{"formula": "BaRu2O6 (barium ruthenium oxide)", "sg": "P-31m, No. 162", "case": "(10-11) facet, 2 O termination above Ru", "xc": "r2SCAN", "surface energy γ [J m-2]": 0.8}
{"formula": "Li2MgSnSe4 (lithium magnesium tin selenide)", "sg": "P2/m, No. 10", "xc": "PBEsol", "mean atomic volume [Å³ per atom]": 20}
{"formula": "TiNH", "sg": "F-43m", "xc": "revPBE0", "computed smallest valence-to-conduction band gap at the same k-point [eV]": 2.110}
{"formula": "intermetallic Rb2Hg2Bi", "sg": "Immm, No. 71", "xc": "r²SCAN+rVV10", "bare intraband plasma frequency ħω_p [eV]": 3.75, "lowest bare plasma energy over all polarisations [eV]": 0.42, "lowest plasmon energy [eV]": 7.10, "solar absorptance at zero transmittance [%]": 56, "visible light transmittance of a 10 nm film [%]": 28, "hyperbolic bandwidth [eV]": 1.82}
{"formula": "scheelite-type silver(I) perrhenate", "xc": "r2SCAN", "heat of formation [eV atom⁻¹]": -1.4, "measured": "formation enthalpy -735.8 kJ/mol (evaluated thermochemical data)"}
{"formula": "intermetallic Ti4Nb4Zn", "sg": "I4/mmm, No. 139", "xc": "r2SCAN", "mean atomic volume [Å³ per atom]": 17}
{"formula": "intermetallic Zr2NbGa", "sg": "P4/mmm, No. 123", "xc": "r2SCAN", "g(EF) [per eV per atom]": 0.79}
{"formula": "intermetallic Pd6AuSn", "sg": "P4/mmm, No. 123", "xc": "r2SCAN", "Vzz(Sn) [×10²¹ V/m²]": -3.51, "η of the EFG at Sn": 0.00}
{"formula": "Rb2CuCoF6", "sg": "Cmmm", "xc": "r²SCAN+U", "Cu quadrupolar coupling constant CQ (absolute value) [MHz]": 109, "highest ν_NQR(Cu) [MHz]": 59.0, "Vzz(Co) [×10²¹ V/m²]": 8.51, "η of the EFG at Co": 0.72, "Co quadrupolar coupling constant CQ (absolute value) [MHz]": 86.5, "highest ν_NQR(Co) [MHz]": 17.5}
{"formula": "Y6C2O2N", "sg": "C2/m, No. 12", "xc": "r2SCAN", "interstitial electron count per f.u.": 0.60}
{"formula": "C16H13FN2O2", "sg": "P-1, No. 2", "xc": "r²SCAN + SOC", "valence-band spin-splitting energy [meV]": 0.00, "α (VB spin splitting) [eV Å]": 0.00, "conduction band spin-splitting energy [meV]": 0.00, "conduction-band spin-splitting coefficient α [eV Å]": 0.00}
{"formula": "V3SbRh12", "sg": "Im-3m, No. 229", "xc": "r2SCAN", "heat of formation [eV atom⁻¹]": -0.4}
{"formula": "SrAl2C2 (strontium aluminum carbide)", "sg": "P-3m1, No. 164", "xc": "HSEsol", "computed band gap Eg [eV]": 1.1}
{"formula": "C15H18N2O4", "sg": "P-1, No. 2", "xc": "r²SCAN+rVV10 shifted to the HSE06 gap", "long-wavelength refractive index": 1.87, "electronic part of the relative permittivity (εel)": 3.48, "n(589 nm)": 2.09, "double refraction at long wavelengths": 0.723, "refractive-index anisotropy at 589 nm": 1.184, "optical absorption edge at 1 μm⁻¹ (direct transitions only) [eV]": 2.74}
{"formula": "Ag2PS5", "sg": "Cm, No. 8", "xc": "r²SCAN+rVV10", "dip position in the reflection spectrum [nm]": 480, "minimum reflectance of the dip [%]": 17}
{"formula": "SrPdCuP2 (strontium palladium copper phosphide)", "sg": "I-4m2, No. 119", "xc": "r2SCAN", "interband imaginary permittivity ε″ at 3 eV": 12, "interband imaginary permittivity ε″ at 5 eV": 8.1}
{"formula": "Sc2Ru5GaSi2", "sg": "P4/mbm", "xc": "r2SCAN", "average Bader charge of Sc [e]": 1.63, "average Bader charge of Ru [e]": -1.00, "average Bader charge of Ga [e]": 0.30, "average Bader charge of Si [e]": 0.71}
{"formula": "Ba(ClO3)2·H2O", "sg": "C2/c, No. 15", "case": "positive charge carriers (holes)", "xc": "r²SCAN + SOC", "remark": "The holes are so heavy that they may hop rather than move in bands, which the calculation assumes", "thermoelectric power at 300 K and a carrier density of 1e+18 cm⁻³ [uV/K]": 764, "thermoelectric power at 300 K and a carrier density of 1e+19 cm⁻³ [uV/K]": 566, "thermoelectric power at 300 K and a carrier density of 1e+20 cm⁻³ [uV/K]": 367, "thermoelectric power at 300 K and a carrier density of 1e+21 cm⁻³ [uV/K]": 168}
{"formula": "YIr2Si2", "sg": "P4/nmm", "xc": "r2SCAN", "second-order elastic constant C11 [GPa]": 280, "second-order elastic constant C12 [GPa]": 155, "second-order elastic constant C13 [GPa]": 146, "second-order elastic constant C33 [GPa]": 296, "second-order elastic constant C44 [GPa]": 72.7, "second-order elastic constant C66 [GPa]": 73.5}
{"formula": "intermetallic RhPtNiAl3", "sg": "P3m1, No. 156", "xc": "PBEsol", "Drude plasma energy ħω_p averaged over directions [eV]": 6.231, "bare in-plane plasma frequency ωp,ab [eV]": 6.198, "c-axis Drude plasma frequency [eV]": 6.297, "directionally averaged resistivity–mean free path product [10⁻¹⁶ Ω m²]": 8.624, "basal-plane ρλ [10⁻¹⁶ Ω m²]": 8.758, "out-of-plane (c-axis) ρλ product [10⁻¹⁶ Ω m²]": 8.368}
{"formula": "intermetallic ScHfMo4", "sg": "F-43m, No. 216", "xc": "r2SCAN", "bare plasma frequency ωpl [eV]": 5.01, "root mean square (RMS) electron velocity on the Fermi surface [×10⁵ m/s]": 4.72, "ρ0λ product [×10⁻¹⁶ Ω m²]": 10.4}
{"formula": "intermetallic In7Ga2Sn2", "sg": "C2/m, No. 12", "xc": "r2SCAN", "CIELAB lightness L*": 95, "redness (a*)": 0.00, "CIELAB yellow-blue coordinate b*": 0.00, "C*ab": 0.00}
{"formula": "CuGaxB1−xSe2 (x = 0.625)", "sg": "I-42d, No. 122", "case": "random substitutional alloy", "xc": "r2SCAN", "mixing energy per atom (ΔE_mix) [meV per atom]": 23.2, "regular-solution interaction parameter [eV per shared site]": 0.397, "volumetric mass density [g/cm³]": 5.62, "relative excess volume V^E/V_Vegard [%]": 0.0}
{"formula": "Fe5Co2", "sg": "I4/mmm", "xc": "r²SCAN + SOC", "orbital moment per Co atom (M ∥ c) [μB]": 0.060, "cobalt orbital moment m_orb for S ∥ a [μB]": 0.060}
{"formula": "beta-TiCu3", "case": "-2% strain applied along the [010] axis", "xc": "EAM (force field)", "lowest q = 0 optical phonon frequency ν_opt (minus sign if imaginary) [1/cm]": 78.31}
{"formula": "TbInS2", "sg": "R-3m", "xc": "MACE-MPA-0 (machine-learned potential)", "K0 [GPa]": 35}
{"formula": "uranium disilicide", "sg": "P6/mmm, No. 191", "xc": "PET-OMat-S (machine-learned potential)", "remark": "doubtful: it relaxed to a cell whose proportions differ from the given one's by over 8%", "heat of formation [eV atom⁻¹]": -0.2, "measured": "USi2 (phase not stated): formation enthalpy -31.2 kcal/mol (298 K)"}
{"formula": "Pnma MgB4(001)/P63/mmc MoSe2(0001) stack, lattice match 2", "xc": "r²SCAN+rVV10 with HSE06 band edges", "band offset VBM(MgB4) − VBM(MoSe2) [eV]": 0.864, "band offset CBM(MgB4) − CBM(MoSe2) [eV]": 0.137}
{"formula": "intermetallic TaFeCo", "sg": "Imma, No. 74", "xc": "r2SCAN", "dip position in the reflection spectrum [nm]": 400, "minimum reflectance of the dip [%]": 53}
{"formula": "hafnium(IV) sulfide", "sg": "R-3m, No. 166", "xc": "HSE06 + SOC", "intrinsic a-axis conductivity per unit relaxation time (σa/τ) at T = 900 K [×10¹⁸ per Ω m s]": 0.00030, "intrinsic c-axis conductivity per unit relaxation time (σc/τ) at T = 900 K [×10¹⁸ per Ω m s]": 0.00020}
{"formula": "Ca2Rh12Si7 (calcium rhodium silicide)", "sg": "P-6, No. 174", "xc": "r2SCAN", "CIELAB lightness L*": 79, "redness (a*)": 1, "CIELAB yellow-blue coordinate b*": 2, "C*ab": 2}
{"formula": "RbMo6Se7", "sg": "R-3", "xc": "r2SCAN", "K0 [GPa]": 34}